DFT results

With PW91, we obtain for tetragonal Al5CuTa2 (P4/mmm) (remark: doubtful: it includes the strain energy of another functional's geometry) a formation enthalpy of -0.20 eV/atom.
Calculations on a rhombohedral Ge4Si3C(11-20) slab (R3m) (3.7 Å film) with LDA yield a surface EA of 4.28 eV.
With LDA, we obtain for ZrPdSn (F-43m) a computed Eg of 0.53 eV.
With r2SCAN+rVV10, we obtain for InSnCl3 (Cmcm) a computed Eg of 2.11 eV.
Calculations on rutile GeO2 (+1.5% biaxial strain in the (100) plane) with optB86b-vdW yield a computed direct gap Eg,dir of 1.257 eV. Experiment gives unstrained GeO2 (rutile, P42/mnm) a band gap of 4.68 eV.
With HSE06, we obtain for monoclinic Pt2PdS6 (P2_1/c) a computed Eg of 2.28 eV.
Calculations on rhombohedral AlInN2 (R3m) (+1.6% biaxial strain in the (0001) plane) with PBEsol yield a lattice parameter a of 3.354 Å, a lattice parameter c of 16.26 Å, a theoretical density of 5.341 g/cm^3, a mean distance to the closest neighbouring atom of 1.962 Å, a shortest N–neighbor distance in the first coordination shell of 1.864 Å and a longest N bond length in the first coordination shell of 2.179 Å.
With HSE06, we obtain for hexagonal Ag5TlS3 (P6_3/mcm) an atomic volume of 23.7 Å³/atom.
Calculations on trigonal Li3BrCl2 (P-3m1) with HSE06 yield an atomic volume of 18.0 Å³/atom.
Calculations on orthorhombic SnBaH (Cmcm) with r2SCAN yield a bulk resistivity at room temperature of 65.3 μΩ-cm.
With GW (G0W0@PBEsol), we obtain for rock salt NaH a computed Eg of 6.01 eV.
Calculations on wurtzite CdS (at 4.5 GPa) with PBEsol yield an elastic stiffness constant C13 of 68.21 GPa, an elastic stiffness constant C33 of 110.4 GPa, an elastic stiffness constant C44 of 11.59 GPa, a Poisson's ratio (Voigt–Reuss–Hill average) of 0.423, a polycrystalline longitudinal sound velocity of 4.381 km s⁻¹ and a polycrystalline shear wave velocity of 1.596 km s⁻¹. In the lab, CdS (greenockite, P63mc) at ambient pressure shows a C44 of 15.3 GPa (single crystal, 298 K, constant electric field). In the lab, CdS (hexagonal, P63mc) at ambient pressure shows a C13 of 46.2 GPa (single crystal) and a Poisson's ratio of 0.38 (polycrystal, 293 K). In the lab, CdS (hexagonal, point group 6mm, P63mc) at ambient pressure shows a longitudinal speed of sound of 4500 m/s, or 4.5 km/s (single crystal, extensional mode). In the lab, CdS (wurtzite, P63mc) at ambient pressure shows a C33 of 91.83 GPa (single crystal, 300 K, adiabatic) and a transverse speed of sound of 1.84 km/s.
Calculations on the Sr impurity in Al8Ga28N36 with VASP (PBE+U) yield a transition level referenced to the VBM of 1.124 eV, a T_peak (DLTS) of 532 K, an optical emission energy Eem of 2.08 eV and a radiative electron trapping coefficient of 0.120 10⁻¹³ cm³/s.
With PBE, we obtain for nitratine (NaNO3) (R-3c) an atomic volume of 13.2 Å³/atom. Measurements on it find a volume of 12.48 Å³/atom (293 K, diffraction).
Calculations on tetragonal Mn4As3 (I-4m2) with r2SCAN yield a magnetic moment per atom of 0.05 μ_B/atom.
With r2SCAN, we obtain for tetragonal GaTlOs2Sc4 (I4/mmm) a theoretical density of 9.27 g/cm^3, an atomisation energy per atom of 5.21 eV/atom and a Fermi-level density of states of 0.30 per eV per atom.
Calculations on Na2FeO3 (C2/c) with r2SCAN+U yield a theoretical density of 3.21 g/cm^3.
With r2SCAN+rVV10, we obtain for Cs3BiTe4 (P1) a theoretical density of 5.16 g/cm^3, a signed distance to the hull of all other phases (positive above) of 83 meV atom⁻¹ and an atomisation energy per atom of 2.70 eV/atom.
With PET-OMAD-S (machine-learned potential), we obtain for L12 Pt3Sn (Pm-3m) a polycrystalline longitudinal sound velocity of 3.967 km s⁻¹, a polycrystalline shear wave velocity of 1.831 km s⁻¹ and a ΘD (elastic) of 243.5 K.
With r2SCAN, we obtain for orthorhombic CaLiSb (Pnma) a theoretical density of 3.80 g/cm^3, a signed distance to the hull of all other phases (positive above) of -85 meV atom⁻¹ and an atomisation energy per atom of 3.18 eV/atom.
Calculations on 4H-SiC, doped with 10^20.25 cm⁻³ Al, grown at 2100 °C with anion share 0.8 with VASP (PBEsol with hybrid band edges) yield a log10 of the free hole concentration p in cm⁻³ of 17.75, an acceptor binding energy of 0.354 eV, a compensating charge density (log10 of the value in cm⁻³) of 18.26 and a dopant supersaturation of 0.0338 eV.
Calculations on hexagonal NbTa2N3 (P-6m2) with PBEsol (remark: without LO-TO splitting) yield a top zone-centre optical mode of 629 cm^-1.
With GW (G0W0@PBE), we obtain for rock salt LiCl (Fm-3m) a computed direct gap Eg,dir of 9.168 eV. Experiment gives it a band gap of 9.5 eV (NaCl structure, approximate value).
Calculations on orthorhombic Mg2NaKH6 (Pmma) with PBEsol yield a theoretical density of 1.63 g/cm^3.
With r2SCAN+rVV10, we obtain for rhombohedral Be2P2Se6 (R-3) a DOS effective mass of electrons mde of 2.47 m_e, a m*e along the lightest axis of 0.32 m_e, an energy separation to the next conduction band at the CBM of 0.34 eV, a DOS effective mass md* for holes of 2.85 m_e, an effective hole mass mh* along the direction of smallest mass of 0.38 m_e and a splitting between the top two valence bands at the VBM of 0.69 eV.
With r2SCAN, we obtain for CaRh6Si3B (P-6m2) a theoretical density of 8.26 g/cm^3, a signed distance to the hull of all other phases (positive above) of 113 meV atom⁻¹, an atomisation energy per atom of 5.74 eV/atom and a Fermi-level density of states of 0.39 per eV per atom.
With r2SCAN, we obtain for cubic MnCuSr2O6 (Fm-3m) an atomic volume of 11.4 Å³/atom.
Calculations on hexagonal LiO (P6_3/mmc) (-1.5% biaxial strain in the (11-20) plane) with AM05 yield a strain-induced change in total energy of 2.112 meV atom⁻¹ and an average in-plane stress (σxx + σyy)/2 (tensile > 0) of -2.664 GPa.
With PBEsol, we obtain for hexagonal MoW3Te8 (P-6m2) a CBM effective mass of 0.46 m_e.
Calculations on orthorhombic HfP2S6 (Fdd2) with MACE-MPA-0 (machine-learned potential) yield an atomic volume of 28.5 Å³/atom.
With PW91, we obtain for orthorhombic TiVSi4 (F222) an electronic DOS in a window of about ±0.2 eV centered on the Fermi energy of 0.328 states/eV per atom.
Calculations on rhombohedral CuBiK2Cl6 (R3) with r2SCAN+rVV10 yield a theoretical density of 3.30 g/cm^3, a signed distance to the hull of all other phases (positive above) of 64 meV atom⁻¹ and an atomisation energy per atom of 3.17 eV/atom.